Computed values

Ga in place of Si at the interface of SiO2 on Si(110), abrupt model, 0.8×10¹⁴ per cm²; DFT (r2SCAN) (remark: an idealized interface; this method failed its lab check); ΔE_seg (bulk Si → interface): -0.08 eV
AuBa2GeSi2 (Fmmm); DFT (r2SCAN); calculated SOC-corrected band gap: 0.00 eV
Mn3Pd2Te8 (C2/m); r2SCAN+rVV10; cell volume per atom: 25.6 Å3/atom
B2Ba2CaO14Si4 (I-42m), at a temperature of 600 K; DFT (r2SCAN); 3rd-order/2nd-order force ratio in percent for thermal displacements with classical statistics: 18; 100 × τ_4ph⁻¹/τ_total⁻¹ for heat-carrying modes: 20; percentage of lattice thermal conductivity from wave-like tunnelling: 60
O8SrTa3 (Cmmm); DFT (r2SCAN); difference in reflectivity between polarization directions at a wavelength of 633 nm: 53 points; avg. imaginary dielectric constant from band-to-band transitions (800–2500 nm): 3.4; average C_abs/V of a small sphere in water (λ = 700–1350 nm): 28.6 μm² per μm³; average C_abs/V of a small sphere in water (λ = 400–700 nm): 1.6 μm² per μm³
Sc2Nb3Ge3 (Amm2); DFT (r2SCAN); PDOS(EF) of scandium 3d orbitals per eV per atom of Sc: 0.46; PDOS(EF) of niobium 4d orbitals per eV per atom of Nb: 0.73; PDOS(EF) of germanium 4s orbitals per eV per atom of Ge: 0.012; PDOS(EF) of germanium 4p orbitals per eV per atom of Ge: 0.088
half-Heusler NbRuSb (F-43m), N on Sb's site; r2SCAN with HSE06 band edges; number of unpaired spins in charge state 0: 0.00; number of unpaired spins in charge state -1: 1
H3O8VY3 (P21/m), (10-1) surface, Y-terminated, with O3H2 beneath, from the bulk band edges; hybrid DFT (HSE06); conduction band minimum below the vacuum level: 1.13 eV
La4Rh3 (I-43d); DFT (r2SCAN); cell volume per atom: 25.9 Å3/atom; vs observed: volume 25.70 Å³/atom (diffraction)
Ti2Pd on Si(110); DFT (r2SCAN); interfacial energy: 0.10 J m⁻²
AgInTe4Zn2 (I-42m), Pb_In, 1/4 substitution; hybrid DFT (HSE06); substitution energy: 1.30 eV
Ag2Ga3Sr (P6/mmm); AM05 (remark: doubtful: it includes the strain energy of another functional's geometry); E_form: -0.30 eV/atom
AlCu2SSe2 (Cc); DFT (r2SCAN); ρλ along the worst axis: 35.7 ×10⁻¹⁶ Ω m²
Cs3CeEr3Se8 (R-3m); r2SCAN+rVV10 shifted to the HSE06 gap; refractive index perpendicular to the c axis at 589 nm: 2.64; refractive index nc at 589 nm: 2.29
AgCdGaTe3 (Cm), Cm atomic arrangement with 57% mixed pairs; PET-OMAD-S+D3(BJ) (machine-learned potential); K0: 50 GPa
Mo3W5 (I-4m2), lattice fixed to that of Nb3W5; DFT (r2SCAN); intrinsic resistivity at 300 K: 7.1 μΩ cm